compound; symmetry; system; method; remark; result; experiment
rock-salt PbSe; Fm-3m; -2.4% biaxial strain in the (001) plane; LDA; -; minimum optical phonon frequency ω_min at the Γ point (imaginary modes negative) 30.33 cm⁻¹; -
beta-brass (CuZn); No. 221; biaxial ε∥ = +2%, (111) plane; SevenNet-0 (machine-learned potential); -; minimum optical phonon frequency ω_min at the Γ point (imaginary modes negative) 163.0 cm⁻¹; -
wurtzite magnesium oxide; No. 186; -; SCAN; -; minimum optical phonon frequency ω_min at the Γ point (imaginary modes negative) 199.5 cm⁻¹; -
AuAg2Pd; P-6m2; -; PBEsol; -; "minimum optical phonon frequency ω_min at the Γ point (imaginary modes negative) 44.66 cm⁻¹; phonon-limited basal-plane resistivity at 300 K 2.586 μΩ cm; ρc (phonon-limited, 300 K) 3.200 μΩ cm; λe-ph 0.136; electronic mean free path ℓ at 300 K 37.96 nm"; -
Al4P3As; No. 160; -; LDA; -; minimum optical phonon frequency ω_min at the Γ point (imaginary modes negative) 68.28 cm⁻¹; -
Si2GeSn; No. 115; biaxial ε∥ = +0.5%, (110) plane; GFN1-xTB (tight binding); -; minimum optical phonon frequency ω_min at the Γ point (imaginary modes negative) 39.21 cm⁻¹; -
CuAu-ordered GaAlAs2; -; -; PBE; doubtful: the result may have an error that comes from the set-up or the analysis; minimum optical phonon frequency ω_min at the Γ point (imaginary modes negative) 107.7 cm⁻¹; -
HgZn2S3; No. 156; -; PBEsol; -; minimum optical phonon frequency ω_min at the Γ point (imaginary modes negative) 31.36 cm⁻¹; -
NbIr3; No. 221; at the lattice parameters of HfIr3; PBE; -; minimum optical phonon frequency ω_min at the Γ point (imaginary modes negative) 120.2 cm⁻¹; -
rock-salt NaCl; Fm-3m; +0.8% uniaxial strain along [110]; PBEsol; -; minimum optical phonon frequency ω_min at the Γ point (imaginary modes negative) 166.9 cm⁻¹; -
Ru3Cu; P-6m2; -; MACE-MPA-0 (machine-learned potential); -; minimum optical phonon frequency ω_min at the Γ point (imaginary modes negative) 104.6 cm⁻¹; -
TiTaVC2; No. 160; -; PET-OMAD-S (machine-learned potential); -; minimum optical phonon frequency ω_min at the Γ point (imaginary modes negative) 135.2 cm⁻¹; -
zinc-blende AlAs; F-43m; -1.6% uniaxial strain along [001]; GFN1-xTB (tight binding); -; minimum optical phonon frequency ω_min at the Γ point (imaginary modes negative) 338.4 cm⁻¹; -
CaF2-type PtGa2; -; +2.25% shear deformation between [110] and [001]; PET-OMat-S (machine-learned potential); -; minimum optical phonon frequency ω_min at the Γ point (imaginary modes negative) 148.4 cm⁻¹; -
LiIn2Ge; No. 225; -; PBEsol; -; minimum optical phonon frequency ω_min at the Γ point (imaginary modes negative) 84.13 cm⁻¹; -
Hf3BPb; Pm-3m; -; PBEsol; -; minimum optical phonon frequency ω_min at the Γ point (imaginary modes negative) 97.13 cm⁻¹; -
AlB2-type ScB2; P6/mmm; +1.6% biaxial strain in the (10-10) plane; CHGNet 0.3.0 (machine-learned potential); -; minimum optical phonon frequency ω_min at the Γ point (imaginary modes negative) 292.0 cm⁻¹; -
AgCuAl; No. 216; -; LDA; -; minimum optical phonon frequency ω_min at the Γ point (imaginary modes negative) 180.4 cm⁻¹; -
MgZnO2; No. 187; +2% [1-100] uniaxial strain; PBE; -; minimum optical phonon frequency ω_min at the Γ point (imaginary modes negative) 191.1 cm⁻¹; -
B2NAs; P-4m2; -; PBEsol; -; minimum optical phonon frequency ω_min at the Γ point (imaginary modes negative) 305.2 cm⁻¹; -
TaIr2Al; No. 123; -; MACE-MPA-0 (machine-learned potential); -; minimum optical phonon frequency ω_min at the Γ point (imaginary modes negative) 76.14 cm⁻¹; -
hexagonal close-packed titanium; -; biaxial ε∥ = +0.8%, (0001) plane; PET-MAD-S 1.6 (machine-learned potential); -; minimum optical phonon frequency ω_min at the Γ point (imaginary modes negative) 115.5 cm⁻¹; -
La2O2Te (lanthanum oxytelluride); No. 139; biaxial ε∥ = +4.5%, (001) plane; PBEsol; -; "minimum optical phonon frequency ω_min at the Γ point (imaginary modes negative) 58.02 cm⁻¹; directionally averaged lattice thermal conductivity κL at 300 K 3.929 W/m·K; phonon thermal conductivity κph in the plane normal to c at 300 K 4.829 W/m·K; lattice thermal conductivity κL along c at 300 K 2.130 W/m·K; mean κ_lat of the monoisotopic crystal at T = 300 K 3.973 W/m·K"; -
BeMoO4; F-43m; -; PET-OMat-S+D3(BJ) (machine-learned potential); -; minimum optical phonon frequency ω_min at the Γ point (imaginary modes negative) 14.55 cm⁻¹; -
WSiC2; No. 115; -; PBEsol; -; minimum optical phonon frequency ω_min at the Γ point (imaginary modes negative) 189.7 cm⁻¹; -
AuCuSn2; No. 164; -; r2SCAN; -; minimum optical phonon frequency ω_min at the Γ point (imaginary modes negative) 80.72 cm⁻¹; -
hexagonal WC; P-6m2; -; PBE; -; minimum optical phonon frequency ω_min at the Γ point (imaginary modes negative) 579.1 cm⁻¹; -
TiRuGe; No. 129; -; PBEsol; -; "minimum optical phonon frequency ω_min at the Γ point (imaginary modes negative) 134.1 cm⁻¹; phonon-limited basal-plane resistivity at 300 K 32.82 μΩ cm; ρc (phonon-limited, 300 K) 42.29 μΩ cm; λe-ph 0.318; electronic mean free path ℓ at 300 K 6.073 nm"; -
InP (indium phosphide); -; +0.75% [001] uniaxial strain; PBEsol; -; "minimum optical phonon frequency ω_min at the Γ point (imaginary modes negative) 294.2 cm⁻¹; directionally averaged lattice thermal conductivity κL at 300 K 63.12 W/m·K; phonon thermal conductivity κph in the plane normal to c at 300 K 62.10 W/m·K; lattice thermal conductivity κL along c at 300 K 65.17 W/m·K; mean κ_lat of the monoisotopic crystal at T = 300 K 63.77 W/m·K"; "unstrained InP (F-43m): thermal conductivity 68 W/(m K) (300 K, handbook value); unstrained InP (zincblende, F-43m): thermal conductivity 70 W/(m K) (298 K)"
hexagonal diamond silicon; No. 194; +1.5% shear deformation between [1-100] and [11-20]; PET-MAD-S 1.6 (machine-learned potential); -; "minimum optical phonon frequency ω_min at the Γ point (imaginary modes negative) 119.2 cm⁻¹; directionally averaged lattice thermal conductivity κL at 300 K 130.9 W/m·K; phonon thermal conductivity κph in the plane normal to c at 300 K 131.9 W/m·K; lattice thermal conductivity κL along c at 300 K 128.8 W/m·K; mean κ_lat of the monoisotopic crystal at T = 300 K 140.3 W/m·K"; "unstrained Si (cubic, Fd-3m): thermal conductivity 1.56 W/(cm K); unstrained Si (diamond, Fd-3m): thermal conductivity 148 W/(m K), thermal conductivity 1.5 W/(cm K)"
NaNCO; R3m; +1% biaxial strain in the (0001) plane; PBEsol; -; minimum optical phonon frequency ω_min at the Γ point (imaginary modes negative) 112.2 cm⁻¹; -
NaHF2 (sodium bifluoride); No. 140; -; PET-OMAD-S (machine-learned potential); -; minimum optical phonon frequency ω_min at the Γ point (imaginary modes negative) 87.55 cm⁻¹; -